Crystal  Space group  Case  Theory  Remark  Result  lab value
GaAlS2Se  Cm  neutral Al vacancy, 30-atom cell, from the pure elements  PET-OMat-S (machine-learned potential)  -  defect formation enthalpy ΔHf 4.74 eV  -
AgCRuSc₂  P4/mmm, #123  -  PBEsol+SOC  -  DOS within ~0.2 eV of EF 0.621 states/eV per atom  -
Cd₅STe₄  Imm2, #44  -  HSE06  -  calculated minimum vertical band gap 1.335 eV  -
Ba₂GaSn₄  P2₁/m, #11  -  r²SCAN  -  density of states at the Fermi level with spin-orbit coupling 0.27 per eV per atom  -
Ni₄W  I4/m, #87  -1.2% strain applied along the [110] axis  r²SCAN  -  volume 11.3 Å^3/atom  unstrained Ni4W (I4/m): volume 11.67 Å³/atom (diffraction)
ZrSnS2Se2  P-3m1  -  BEEF-vdW  -  formation energy -0.89 eV per atom  -
PtSr₄  P2/m, #10  lattice parameters set to Ba₄Pt values  PET-OMat-S (machine-learned potential)  without LO-TO splitting  ω_max(Γ) 115 cm^-1  -
Rh₂SnY  I4/mmm, #139  under +3% shear between [110] and [001]  r2SCAN+D3(BJ)  -  DOS within ~0.2 eV of EF 0.358 states/eV per atom; Fermi-surface average of vF 5.867 10⁵ m/s; strain-induced change in total energy 3.584 meV per atom; shear stress 2.158 GPa  -
InPd₂Zn₂  P4/mbm, #127  -  r²SCAN  -  unscreened intraband plasma energy 6.78 eV; smallest principal value of unscreened ħω_p 6.41 eV; lowest volume plasmon energy Ep 11.78 eV; localised surface plasmon Q factor (−ε1/ε2) for 633 nm light 0.53; fraction of incident sunlight absorbed by an opaque specimen 31 %; luminous transmittance T_lum for a 10 nm thin film 27 %  -
Ag₂La₂Zn₃  C2/m, #12  -  r²SCAN  -  lanthanum electric field gradient (Vzz) 8.72 ×10²¹ V/m²; quadrupole asymmetry parameter for lanthanum 0.16; absolute value of the nuclear quadrupole coupling constant of lanthanum 43.4 MHz; highest NQR transition frequency for La 9.28 MHz; silver electric field gradient (Vzz) -7.31 ×10²¹ V/m²; quadrupole asymmetry parameter for silver 0.80  -
Hf4MnGa3  Pmm2  -  r²SCAN  -  formation energy -0.43 eV per atom  -
Na₂S₆Sn₂Zn  Fdd2, #43  temperature: 300 K  r2SCAN+rVV10  -  phonon frequency at 50% of cumulative κ_lat (grain size 100 nm) 35 cm^-1; phonon frequency at 90% of cumulative κ_lat (grain size 100 nm) 177 cm^-1  -
Bi₂Se₃(0001) deposited on Cu₂CdSiTe₄(110)  -  -  r2SCAN+rVV10 with HSE06 band edges  -  valence band offset Ev(Bi₂Se₃) − Ev(Cu₂CdSiTe₄) -0.73 eV  -
SrSi7N10  Pc  interstitial N  HSE06  -  trap level Et − Ev (2+/+) 1.06 eV; trap depth Ec − Et (2+/+) 4.26 eV; trap level Et − Ev (+/0) 1.65 eV; trap depth Ec − Et (+/0) 3.67 eV; trap level Et − Ev (0/-) 2.79 eV; trap depth Ec − Et (0/-) 2.53 eV  -
CdF₆RbSb  P312, #149  -  r2SCAN+D3(BJ)-ATM  -  calculated minimum vertical band gap 4.279 eV  -
CaCu₂F₁₁  I4/mcm, #140  -  HSE06  -  calculated band gap Eg 2.46 eV  -
BaS₄SiSn  P2₁/m, #11  -  r2SCAN+rVV10  elastically unstable  elastic stiffness C11 34.3 GPa; elastic stiffness C12 5.7 GPa; elastic stiffness C13 17.7 GPa; elastic stiffness C22 86.2 GPa; elastic stiffness C23 19.3 GPa; elastic stiffness C33 81.6 GPa  -
Co₆Cu₂IrRu₆  Cm, #8  +1.6% strain applied along the [001] axis  PBEsol  not the ground state  volume 12.2 Å^3/atom  -
gadolinium disilicate  P2₁/c, #14  -  HSE06  -  high-frequency dielectric constant 3.35; refr. index 1.83; optical birefringence 0.029; below-gap reflectance 0.086; electronic dipole polarizability 13.7 Å³ per formula unit  -
Co₃F₁₁Li₄O  P1, #1  -  HSE06  -  max abs(m) in Co atomic spheres 3.14 μ_B; max abs(m) in O atomic spheres 0.19 μ_B; max abs(m) in F atomic spheres 0.13 μ_B  -
CaInPd  P6̄2m, #189  -  r²SCAN  -  Ca 3d partial density of states at the Fermi level per eV per Ca atom 0.43; Pd 4d partial density of states at the Fermi level per eV per Pd atom 0.24; In 5s partial density of states at the Fermi level per eV per In atom 0.071; In 5p partial density of states at the Fermi level per eV per In atom 0.88  -
Ru4Al3Si  Pmmm  -  SCAN+rVV10  -  DOS within ~0.2 eV of EF 0.624 states/eV per atom  -
OSc₂Se₂  C2/m, #12  -  r²SCAN  -  formation energy -2.56 eV per atom  -
C3BrN  P21/m  at 3 GPa  HSE06+BSE  -  Eb (lowest direct exciton) 1.711 eV; refractive index at λ = 589 nm from the Bethe–Salpeter equation 2.186  -
AlTi₂W  Fm3̄m, #225  -  r²SCAN  -  elastic stiffness C11 235 GPa; elastic stiffness C12 132 GPa; elastic stiffness C44 70.0 GPa  -
Ba₂S₃Sr  P3̄m1, #164  (101̄0) surface plane, thickness t = 15.2 Å  PET-MAD-S 1.6 (machine-learned potential)  -  specific surface energy 1.01 J/m2  -
FeMo₂Te₄  P1, #1  -  r2SCAN+rVV10  -  Fe 3d partial density of states at the Fermi level per eV per Fe atom 0.19; Mo 4d partial density of states at the Fermi level per eV per Mo atom 0.15; Te 5s partial density of states at the Fermi level per eV per Te atom 0.004; Te 5p partial density of states at the Fermi level per eV per Te atom 0.13  -
Hf4Ir7Ge6  Im-3m  -  r²SCAN  -  calculated band gap with SOC 0.00 eV  -
SrSiTeO6  P312  (11-22) surface, ending in O over O  r²SCAN  -  Δz of surface O (positive away from the slab center) -0.20 Å  -
crystalline Ta₃V/amorphous Al₂O₃ interface, with 7 interfacial O atoms per nm²  -  -  r²SCAN  a learned potential made the glass; this method failed its lab check  EWF 4.308 eV  -
Ba₅F₂N₄Zr  Amm2, #38  (100) surface plane, top layer a half layer of BaF₂, then Ba₂N  r²SCAN  -  empty surface state depth below EC 0.54 eV; azimuthally averaged tensile surface stress 0.6 N/m  -
AlGaInSb₃  Imm2, #44  temperature: 600 K  r2SCAN+rVV10  -  phonon frequency at 50% of cumulative κ_lat (grain size 100 nm) 49 cm^-1; phonon frequency at 90% of cumulative κ_lat (grain size 100 nm) 106 cm^-1  -